Computed values

r2SCAN + SOC predicts that p-type conduction in trigonal AgVTeO6 (space group P-31c, #163) (remark: The undoped crystal's own electrons and holes change the coefficient by 10 μV/K or more up to 10¹⁹ per cm³ at 300 K, up to 10²⁰ at 600 K and up to 10²¹ at 900 K, and the second set's often at heavier doping and lower temperature too. Those values, of which some even have their sign reversed, hang on the gap, and on giving electrons and holes the same relaxation time. r2SCAN usually makes a gap too narrow. HSE06 gives these bands a gap of 1.08 eV) has a Seebeck coefficient (1e+18 cm⁻³ doping, 900 K) of -56 μV K⁻¹, a Seebeck coefficient (1e+19 cm⁻³ doping, 900 K) of -53 μV K⁻¹, a Seebeck coefficient (1e+20 cm⁻³ doping, 900 K) of -17 μV K⁻¹ and a Seebeck coefficient (1e+21 cm⁻³ doping, 900 K) of 143 μV K⁻¹.
the study of a defect (r2SCAN, against HSE06's band edges) predicts that Li on Zn's site in MgZnSi2As4 (space group I-4) has an E_f(defect) at E_F = (E_V + E_C)/2 for the most favorable chemical potentials of 0.08 eV and a defect formation energy at mid-gap on the lowest-energy site under the most favorable growth conditions of 0.08 eV.
r2SCAN predicts that monoclinic Zr2Cr2Si2C (space group C2/m, #12) has a largest spin magnetic moment in an atom-centered sphere of 1.26 μ_B.
Experimentally, SnAu (P63/mmc) has a volume of 22.35 Å³/atom (diffraction). PBEsol predicts that SnAu (space group Pm-3m) has a volume per atom of 21.1 Å^3/atom.